Calculated properties

Ag2TeI4 in I4/m, +1.6% biaxial strain in the (100) plane
functional: AM05
calculated smallest direct gap: 1.526 eV

Li3TaO4 in C2/m
functional: r2SCAN
calculated smallest direct gap: 3.239 eV
experiment: Li3TaO4 (alloy, Fm-3m): smallest direct gap = 4.95 eV (diffuse reflectance)

BaTiSe3 in P3m1, [0001], [11-20] shear strain component = +1.5%
functional: PBE0
calculated smallest direct gap: 1.984 eV
experiment: unstrained BaTiSe3 (P31c): band gap = 0.2 eV (lowest absorption edge in polarised infrared transmission)

Al2BAs3 in P3m1, (0001) plane strained biaxially by +3%
functional: HSE06
calculated smallest direct gap: 0.924 eV

Y3ScO6 in R-3, +2% [11-20] uniaxial strain, lateral dimensions fixed
functional: optB88-vdW
calculated smallest direct gap: 4.545 eV

beta-BeO, (001) plane strained biaxially by -1.2%
functional: HSE06
calculated smallest direct gap: 9.294 eV
experiment: unstrained BeO (P63mc): band gap = 10.59 eV (ground-state structure, not zinc-blende; at Γ)

RbKMgCl4 in I4mm
functional: HSE06
calculated smallest direct gap: 6.484 eV
hole eff. mass (directional harmonic avg.): 2.300 m_e

GaBNAs in P-6m2, at 1.5 GPa
functional: HSE06+D3
calculated smallest direct gap: 0.505 eV

HgInPS in R3m
functional: HSE06
calculated smallest direct gap: 0.860 eV
hole eff. mass (directional harmonic avg.): 0.191 m_e

C6H4BrNO in P21
functional: CAM-B3LYP
calculated smallest direct gap: 5.609 eV

KMg4SbBi2 in P4/mmm, +2.4% uniaxial strain along [001]
functional: HSE06
calculated smallest direct gap: 1.355 eV
ΔE vs. the undeformed cell: 1.771 meV/atom
uniaxial stress σ (positive in tension): 0.731 GPa

CuGaSiSe4 in I-4
functional: HSE06
calculated smallest direct gap: 2.634 eV